Computed values

rock-salt HfN, uniaxial [111] strain of -1.2% by r2SCAN → atomic volume 11.5 Å3/atom; vs measured: unstrained HfN (Fm-3m): volume = 11.53 Å³/atom (diffraction)
LiMn2O4 (space group No. 12) by r2SCAN+U → saturation magnetic polarisation J_s 0.50 T
InScSe2 (space group No. 160), In(Sc), defect formation energy minimized over growth conditions by r2SCAN+rVV10 with HSE06 band edges (remark: further charges may be stable) → E_form (E_F at midgap) 0.48 eV
GaLaOSe2 (space group No. 29), temperature: 300, grain: 1 by r2SCAN → c-axis phonon thermal conductivity κ_ph at T = 300 K (Boltzmann transport equation, r²SCAN meta-GGA) 5.25 W/mK
InPd2Yb2 (space group No. 127) by r2SCAN → interband imaginary permittivity ε″ at 3 eV 7.6, interband imaginary permittivity ε″ at 5 eV 4.7
AsAu2PSe8 (space group No. 1) by r2SCAN+D3(BJ) → lowest Γ-point phonon frequency excluding acoustic modes (imaginary reported as negative) 37.01 cm^-1
NbS3 (space group P21/c) by r2SCAN+rVV10 → elastic stiffness C11 187 GPa, elastic stiffness C12 20.3 GPa, elastic stiffness C13 24.2 GPa, elastic stiffness C22 141 GPa, elastic stiffness C23 9.4 GPa, elastic stiffness C33 51.2 GPa
BaPdS2 (space group Cmcm), interstitial Pd, in the growth that favours it most by r2SCAN+rVV10 with HSE06 band edges (remark: further charges may be stable) → formation energy in the +2 charge state with the Fermi level at the valence band maximum 0.17 eV, formation energy in the +1 charge state with the Fermi level at the valence band maximum 1.17 eV, formation energy in the 0 charge state with the Fermi level at the valence band maximum 0.86 eV
CuMg5O6 (space group No. 12) by r2SCAN → c_v at 298 K 0.804 J/g·K
(01-15) Ce2FeRu3 surface (space group No. 166) by r2SCAN+rVV10 → γ_surf 1.95 J/m2
Cu2Mg6Pd (space group No. 71) by r2SCAN → E_f -0.21 eV/atom
Ti5V2MnC8 (space group I4/mmm), double counting: fixed, bands: pbesol, kelvin: 600 by PBEsol+DMFT at 600 K with a fixed double counting, paramagnetic → gap in the paramagnetic DMFT spectral function 0.0 eV, DMFT mass renormalization 2.56, Sommerfeld parameter γ per f.u. in dynamical mean-field theory (DMFT) 53.2 mJ/(mol K²), largest long-lived local moment of the paramagnet along a single axis from dynamical mean-field theory 1.59 μB, largest instantaneous local magnetic moment along one axis from DMFT 2.37 μB
film of cadmium fluoride (111) (Fm-3m) on sodium bismuthate (0001) (R-3) by r2SCAN+rVV10 → W_sep 0.302 J/m2, shortest film–substrate distance 2.29 Å, interface dipole barrier 0.691 eV
Ba4PdAs (space group P2/m) by r2SCAN+rVV10 → elastic stiffness C46 -1.5 GPa
MoO3Y (space group No. 62) by r2SCAN+U → atomic volume 12.4 Å3/atom
Ca5In6Y (space group No. 71) by r2SCAN → σ_abs/V for a small spherical nanoparticle in water at λ = 400–700 nm 19 μm²/μm³, σ_abs/V for a small spherical nanoparticle in water at λ = 700–1350 nm 6.8 μm²/μm³
Br9Cs3Rh2 (space group No. 194) by r2SCAN+rVV10 → atomic volume 31.8 Å3/atom
Ag2HgZnCl4 (space group I-42m) by r2SCAN → magnetic moment 0.00 μ_B/atom
Co8Pd (space group No. 139) by r2SCAN+rVV10 → calculated electronic band gap 0.00 eV
BaCa9Sr3 (space group No. 9) by r2SCAN → asymmetry parameter of the electric field gradient at Ba 0.56
I-phase Cu2MoS4 by r2SCAN+rVV10 → u_rms,∥c(Cu, 298 K) 0.150 Å, rms vibrational amplitude of copper in a direction perpendicular to c at 298 K 0.106 Å, u_rms,∥c(Mo, 298 K) 0.111 Å, rms vibrational amplitude of molybdenum in a direction perpendicular to c at 298 K 0.077 Å, u_rms,∥c(S, 298 K) 0.128 Å, rms vibrational amplitude of sulfur in a direction perpendicular to c at 298 K 0.107 Å
AlCuF6 (space group No. 148) by r2SCAN+D3(BJ)-ATM → maximum site-projected spin moment 1.276 μB
AlCl4Hg2Tl (space group No. 8) by PBEsol → atomic volume 30.5 Å3/atom
Nb3V2W3 (space group No. 71) by r2SCAN → total DOS at the Fermi energy calculated with SOC 0.84 per eV per atom, cohesive energy E_c including the spin-orbit interaction 6.39 eV/atom
Se-for-Si substitution at the TiSi2(010)/Si(001) interface, TiSi2 in the C54 phase, 1.35 × 10¹⁴ atoms per square centimeter by HSE06 (remark: an idealized interface; the same calculation in r2SCAN failed its lab check) → Schottky barrier height change for electrons relative to the clean interface -0.02 eV
Cu3NiPd12 (space group No. 123) by r2SCAN → minimum nickel–palladium bond distance d_min 2.70 Å, closest Pd–Pd contact distance 2.70 Å, minimum palladium–copper bond distance d_min 2.71 Å
Fm-3m LaSe(100) on Fm-3m LaP(100) by r2SCAN+rVV10 → shortest film–substrate distance 2.91 Å, interface dipole barrier -1.13 eV
Cs2MgPbTe4 (space group I-42m) by MS-B86bl → E_f -0.73 eV/atom
GaMg2N4Sb (space group No. 31), evaluated at temperature T = 600 K by r2SCAN → median MFP of heat-carrying phonons 130 nm, median speed of heat-carrying phonons 3.7 km/s, κ-weighted median phonon relaxation time 33 ps
Au2Ge2Nd (space group No. 139) by r2SCAN (remark: metallic, and in good metals electrons carry most of the heat) → Pugh ratio (K/G) 2.90, longitudinal wave velocity 3.69 km/s, speed of sound (transverse waves) 1.79 km/s, average sound speed v_avg 2.02 km/s, Θ_D 220 K, minimum lattice thermal conductivity 0.54 W/mK
Ba2In7Si (space group No. 115) by r2SCAN → per-atom electron population of the occupied Si(3p) states 2.8, band center ε_3p − E_F of occupied Si states -2.72 eV
CsRb3S2 (space group No. 115) by HSEsol → elastic modulus C13 11.16 GPa, elastic modulus C33 31.09 GPa, elastic modulus C44 6.16 GPa, VRH Poisson's ratio 0.315, speed of sound (longitudinal, polycrystalline) 2.945 km/s, transverse acoustic velocity v_T in polycrystalline form 1.531 km/s